DFT results

Calculations on Nb5Ga4 (space group P63/mcm) with r²SCAN yield a mean atomic volume of 16.6 Å³/atom. In experiments on it, the volume is 16.60 Å³/atom (diffraction). Calculations on LaMgGa3 (space group Cmcm) with r²SCAN yield a La 5d partial density of states at the Fermi level per eV per La atom of 0.86, a La 4f partial density of states at the Fermi level per eV per La atom of 0.072, a Ga 4s partial density of states at the Fermi level per eV per Ga atom of 0.028 and a Ga 4p partial density of states at the Fermi level per eV per Ga atom of 0.37. With r2SCAN+rVV10, we obtain for CsBa2Br5 (space group P21/c) (at 300 K) a phonon thermal conductivity along the a axis of 0.46 W/mK, a b-axis lattice thermal conductivity of 0.52 W/mK and a phonon thermal conductivity parallel to c of 0.44 W/mK. Calculations on Rb2MgBe2Se4 (space group C2/m) with HSE06 yield a calculated bandgap of 3.53 eV. Calculations on P-4m2 InGaSb2(001) [zincblende (100)] on I-42d CdSnAs2(100), fit 3 with r2SCAN+rVV10 (remark: not checked against measurements) yield a valence-band edge of InGaSb2 above that of CdSnAs2 of 0.56 eV and a conduction-band edge of InGaSb2 above that of CdSnAs2 of 0.41 eV. Calculations on Al2O3 (space group C2/m) with r2SCAN + SOC yield a r2SCAN gap with SOC of 5.52 eV. Measurements on Al2O3 (C2/m) find a band gap of 7.4 eV (θ). With r²SCAN, we obtain for Sr3V2O8 (space group R-3m) a C11 of 127 GPa, a C12 of 54.3 GPa, a C13 of 67.9 GPa, a C33 of 215 GPa, a C44 of 34.7 GPa and a C14 of -3.0 GPa. Calculations on Ca2Ni6As5 (space group I4/mmm) with r²SCAN yield a width of the photon-energy range with hyperbolic dispersion of 0.00 eV and a mean imaginary part of the interband dielectric function from 800 to 2500 nm of 27. Calculations on Mn2P (space group P4/nmm) with r²SCAN yield a V_zz(P) of -2.80 ×10²¹ V/m² and an electric field gradient asymmetry η at the phosphorus nucleus of 0.00. With HSE06, we obtain for ScNbO4 (space group Cmc21) (+1.6% biaxial strain in the (001) plane) a calculated lowest direct band-gap energy E_dir of 4.411 eV, an E(ε) − E(0) of 5.765 meV per atom and an average in-plane normal stress (+ tensile, − compressive) of 4.460 GPa. Measurements on unstrained ScNbO4 (monoclinic wolframite-type, P2/c) find a band gap of 4.8 eV (powder, UV-vis diffuse reflectance). Calculations on electrons in Sr2Zn2As3 (space group C2/m) with HSE06 + SOC yield a thermopower S with 1e+18 carriers/cm³ at 900 K of -148 uV/K, a thermopower S with 1e+19 carriers/cm³ at 900 K of -357 uV/K, a thermopower S with 1e+20 carriers/cm³ at 900 K of -193 uV/K and a thermopower S with 1e+21 carriers/cm³ at 900 K of -44 uV/K. Calculations on Zn on Cd's site in CdZn3Se4 (space group P-43m) (in the growth that favours it most) with r2SCAN with HSE06 band edges yield an energy of formation for net charge +2 with the electron chemical potential at the VBM of 0.90 eV and an energy of formation for net charge 0 with the electron chemical potential at the VBM of -0.10 eV. With r2SCAN+rVV10, we obtain for RbTlTcBr6 (space group C2/c) an E_f of -0.96 eV/atom. With r²SCAN, we obtain for Nb2Pd8As (space group Immm) an absolute value of the nuclear quadrupole coupling constant of arsenic of 96.4 MHz and a highest As NQR frequency of 49.2 MHz. With r2SCAN + SOC, we obtain for holes in GeF2 (space group Pnma) a thermopower S with 1e+18 carriers/cm³ at 900 K of 875 uV/K, a thermopower S with 1e+19 carriers/cm³ at 900 K of 676 uV/K, a thermopower S with 1e+20 carriers/cm³ at 900 K of 478 uV/K and a thermopower S with 1e+21 carriers/cm³ at 900 K of 279 uV/K. Calculations on Mg_Er in ErMoO4Cl (space group C2/m) (in the growth that favours it most) with r2SCAN with HSE06 band edges yield an energy of defect formation with the Fermi level at the gap centre of 1.35 eV.